{"compound": "SrBiO2(NO3)", "space_group": "Cm", "method": "r²SCAN", "Fröhlich polaron constant α of conduction electrons": 5.96, "αh": 5.20, "binding energy of the hole polaron [meV]": 254, "polaronic hole mass [mₑ]": 11, "⟨ħω_LO⟩ [meV]": 45}
{"compound": "Ge3Sb4", "space_group": "Fd-3m, #227", "method": "PET-OMat-S (machine-learned potential)", "V/N [A^3/atom]": 29}
{"compound": "Ho3N2", "space_group": "P-3m1, #164", "method": "r2SCAN with the coupling to phonons", "linear specific heat coefficient γel (r2SCAN, incl. any SOC correction) [mJ/(mol K²)]": 3.91}
{"compound": "L12 Fe3Ga", "system": "[110] axis strained uniaxially by +1%", "experiment": "unstrained Fe3Ga (Fm-3m): ordered moment 2.18 μB (for Fe, 298 K, site D)", "method": "r²SCAN", "DOS within ~0.2 eV of EF [states/eV per atom]": 0.393, "average Fermi velocity [10⁵ m/s]": 3.634, "spin polarisation near the Fermi level [%]": -40.44, "maximum local spin moment [μ_B]": 2.597, "ΔE vs. the undeformed cell [meV/atom]": 0.462, "uniaxial stress (tension positive) [GPa]": 1.020}
{"compound": "LaIrGe3", "space_group": "I4mm", "system": "electrons", "method": "r2SCAN with spin–orbit coupling", "remark": "The undoped crystal's own electrons and holes change the coefficient by 10 μV/K or more up to 10²¹ per cm³ at 300 K, up to 10²¹ at 600 K and up to 10²¹ at 900 K, and the second set's often at heavier doping and lower temperature too. Those values, of which some even have their sign reversed, hang on the overlap, and on giving electrons and holes the same relaxation time. HSE06 gives these bands no gap", "Seebeck coefficient at 900 K and a carrier concentration of 1e+18 cm⁻³ [μV K⁻¹]": 4, "Seebeck coefficient at 900 K and a carrier concentration of 1e+19 cm⁻³ [μV K⁻¹]": 4, "Seebeck coefficient at 900 K and a carrier concentration of 1e+20 cm⁻³ [μV K⁻¹]": 4, "Seebeck coefficient at 900 K and a carrier concentration of 1e+21 cm⁻³ [μV K⁻¹]": 2}
{"compound": "Rb2AlH2F3", "space_group": "Cmmm", "method": "r²SCAN", "V/N [A^3/atom]": 18}
{"compound": "Y2Co3Si", "space_group": "P63/mmc", "method": "r²SCAN", "ħω_p [eV]": 2.49, "rms electron group velocity at EF [×10⁵ m/s]": 2.72, "ρλ [×10⁻¹⁶ Ω m²]": 24.3, "plasma frequency along the direction where it is lowest [eV]": 2.11, "maximum plasma frequency [eV]": 3.12, "ρλ product along the best axis [×10⁻¹⁶ Ω m²]": 18.5}
{"compound": "FrNa2PS4", "space_group": "I-42m, #121", "method": "r2SCAN with spin–orbit coupling", "valence-band spin splitting [meV]": 3, "valence-band linear Rashba/Dresselhaus spin-splitting coefficient [eV Å]": 0.07, "CB spin splitting [meV]": 0.00}
{"compound": "Na3FeO4 (sodium ferrate(V))", "space_group": "P2/c, #13", "method": "r2SCAN+U", "electron effective mass along the c axis [mₑ]": 4.7, "electron effective mass along b [mₑ]": 6.5, "electron effective mass perpendicular to the bc plane [mₑ]": 27}
{"compound": "C14H17N3O3", "space_group": "P-1, #2", "method": "r2SCAN+rVV10", "energy above the hull (EAH) [meV/atom]": 279, "cohesive energy [eV/atom]": 4.73, "density ρ [g/cc]": 1.50}
{"compound": "GaAl2B2N5", "space_group": "Cm", "method": "r²SCAN", "V/N [A^3/atom]": 9}
{"compound": "B2 TiCo", "space_group": "Pm-3m, #221", "method": "HSE06", "net spin moment [Bohr magnetons per atom]": 0.5}
{"compound": "CsInTe2", "space_group": "C2/c", "experiment": "volume 42.56 Å³/atom (293 K, diffraction)", "method": "HSE06", "V/N [A^3/atom]": 45}
{"compound": "GaN with a Si0.8Nd0.2O1.9 overlayer", "method": "r2SCAN with hybrid band edges", "remark": "a learned potential made the glass; 4f levels left out", "valence band offset (barrier for holes) [eV]": 1.323}
{"compound": "MgCoP4O12", "space_group": "C2/c, #15", "method": "r2SCAN+U", "net spin moment [Bohr magnetons per atom]": 0.0}
{"compound": "orthorhombic HfSi2(010)/cubic CdS(100) interface", "method": "r2SCAN+rVV10", "minimum atom–atom distance between film and substrate [angstrom]": 2.53, "dipole-induced potential shift at the interface [eV]": -2.53}